Simulation summary

PBEsol on HSE06 bands + spin-orbit coupling predicts that trigonal ScInGaN$_{3}$ (P3m1) has a μ$_{n}$ (directional avg., T = 300 K) of 272.9 cm2/V·s, a basal-plane electron mobility at 300 K of 261.8 cm2/V·s, an electron mobility μ$_{e}$ in the c direction at 300 K of 295.1 cm2/V·s, an average in-plane electron mobility at 300 K (strain plane) of 261.8 cm2/V·s, an electron mobility μ$_{⊥}$ (perpendicular to the strained plane, T = 300 K) of 295.1 cm2/V·s and an orientation-averaged mobility of holes at 300 K of 81.75 cm2/V·s.
PBEsol on HSE06 bands + spin-orbit coupling gives 3C-silicon carbide a μ$_{n}$ (directional avg., T = 300 K) of 2025 cm2/V·s, an electron mobility parallel to the applied stress at 300 K of 2025 cm2/V·s, an electron mobility μ$_{e}$ at 300 K averaged over directions normal to the stress axis of 2025 cm2/V·s, an orientation-averaged mobility of holes at 300 K of 169.0 cm2/V·s, a μ$_{p}$ (∥ stress, 300 K) of 169.0 cm2/V·s and an average hole mobility perpendicular to the stress at 300 K of 169.0 cm2/V·s. In the lab, SiC (F-43m) shows an electron mobility of 950 cm²/(V s) (zincblende, 298 K) and a hole mobility of 0.005 m²/(V s) (3C, 300 K, undoped).
PBEsol on HSE06 bands + spin-orbit coupling predicts that rock-salt calcium sulfide has a μ$_{n}$ (directional avg., T = 300 K) of 79.70 cm2/V·s, an average in-plane electron mobility at 300 K (strain plane) of 79.70 cm2/V·s and an electron mobility μ$_{⊥}$ (perpendicular to the strained plane, T = 300 K) of 79.70 cm2/V·s.
PBEsol on HSE06 bands + spin-orbit coupling gives tetragonal B$_{2}$NP (I$\bar{4}$2d) (+1% biaxial strain in the (110) plane) a μ$_{n}$ (directional avg., T = 300 K) of 618.1 cm2/V·s, an average in-plane electron mobility at 300 K (strain plane) of 582.0 cm2/V·s, an electron mobility μ$_{⊥}$ (perpendicular to the strained plane, T = 300 K) of 690.4 cm2/V·s, a mean in-plane hole mobility at 300 K (plane of strain) of 103.0 cm2/V·s and a μ$_{h}$ (300 K, perpendicular to the strained plane) of 166.8 cm2/V·s.
PBEsol on HSE06 bands + spin-orbit coupling predicts that tetragonal Ga$_{2}$AlBN$_{4}$ (P$\bar{4}$2m) (+2.25% biaxial strain in the (001) plane) has a μ$_{n}$ (directional avg., T = 300 K) of 986.9 cm2/V·s, an average in-plane electron mobility at 300 K (strain plane) of 994.4 cm2/V·s, an electron mobility μ$_{⊥}$ (perpendicular to the strained plane, T = 300 K) of 971.9 cm2/V·s, an orientation-averaged mobility of holes at 300 K of 58.17 cm2/V·s, a mean in-plane hole mobility at 300 K (plane of strain) of 57.06 cm2/V·s and a μ$_{h}$ (300 K, perpendicular to the strained plane) of 60.39 cm2/V·s.
PBEsol on HSE06 bands + spin-orbit coupling predicts that trigonal GaBPSb (P3m1) has a μ$_{n}$ (directional avg., T = 300 K) of 169.3 cm2/V·s, a basal-plane electron mobility at 300 K of 177.1 cm2/V·s, an electron mobility μ$_{e}$ in the c direction at 300 K of 153.7 cm2/V·s, an orientation-averaged mobility of holes at 300 K of 1829 cm2/V·s, a mobility of holes parallel to the basal plane at T = 300 K of 2381 cm2/V·s and a hole mobility along the c axis at 300 K of 727.1 cm2/V·s.
PBEsol on HSE06 bands + spin-orbit coupling predicts that tetragonal Ca$_{2}$BeN$_{2}$ (I4/mmm) has a μ$_{n}$ (directional avg., T = 300 K) of 176.9 cm2/V·s, a basal-plane electron mobility at 300 K of 152.9 cm2/V·s and an electron mobility μ$_{e}$ in the c direction at 300 K of 224.9 cm2/V·s.
PBEsol on HSE06 bands + spin-orbit coupling predicts that cubic diamond (carbon) has a μ$_{n}$ (directional avg., T = 300 K) of 1857 cm2/V·s and an orientation-averaged mobility of holes at 300 K of 2588 cm2/V·s. In the lab, it shows an electron mobility of 1800 cm²/(V s) (295 K, Hall mobility) and a hole mobility of 1600 cm²/(V s) (diamond, natural diamond).
PBEsol on HSE06 bands + spin-orbit coupling gives 1T-tin disulfide (at 6 GPa) a μ$_{n}$ (directional avg., T = 300 K) of 187.7 cm2/V·s, a basal-plane electron mobility at 300 K of 161.8 cm2/V·s, an electron mobility μ$_{e}$ in the c direction at 300 K of 239.4 cm2/V·s, an orientation-averaged mobility of holes at 300 K of 57.17 cm2/V·s, a mobility of holes parallel to the basal plane at T = 300 K of 23.77 cm2/V·s and a hole mobility along the c axis at 300 K of 124.0 cm2/V·s. When SnS2 (P-3m1) at ambient pressure is measured, the electron mobility is 50 cm²/(V s) (single crystal).
PBEsol on HSE06 bands + spin-orbit coupling predicts that ScGaAlN3 (P3m1) has a μ$_{n}$ (directional avg., T = 300 K) of 222.1 cm2/V·s, a basal-plane electron mobility at 300 K of 225.3 cm2/V·s, an electron mobility μ$_{e}$ in the c direction at 300 K of 215.8 cm2/V·s, an orientation-averaged mobility of holes at 300 K of 100.2 cm2/V·s, a mobility of holes parallel to the basal plane at T = 300 K of 34.86 cm2/V·s and a hole mobility along the c axis at 300 K of 230.8 cm2/V·s.
PBEsol on HSE06 bands + spin-orbit coupling predicts that rhombohedral InGaN$_{2}$ (R$\bar{3}$m) (+3% uniaxial strain along [0001]) (remark: doubtful) has a μ$_{n}$ (directional avg., T = 300 K) of 512.6 cm2/V·s, an electron mobility parallel to the applied stress at 300 K of 545.0 cm2/V·s, an electron mobility μ$_{e}$ at 300 K averaged over directions normal to the stress axis of 496.4 cm2/V·s, an orientation-averaged mobility of holes at 300 K of 60.64 cm2/V·s, a μ$_{p}$ (∥ stress, 300 K) of 27.76 cm2/V·s and an average hole mobility perpendicular to the stress at 300 K of 77.08 cm2/V·s.
PBEsol on HSE06 bands + spin-orbit coupling gives antifluorite sodium selenide (Fm$\bar{3}$m) a μ$_{n}$ (directional avg., T = 300 K) of 103.6 cm2/V·s, an average in-plane electron mobility at 300 K (strain plane) of 103.6 cm2/V·s and an electron mobility μ$_{⊥}$ (perpendicular to the strained plane, T = 300 K) of 103.6 cm2/V·s.